Measured properties

| compound | resistivity [μΩ cm], experimental |
|---|---|
| UGa3 (Pm-3m, 295 K) | 100 |
| Ca5MnPb3 (P63/mcm, 295 K) | 135 |
| Ta4Pd3Te16 (C2/m, along b, 295 K) | 61 |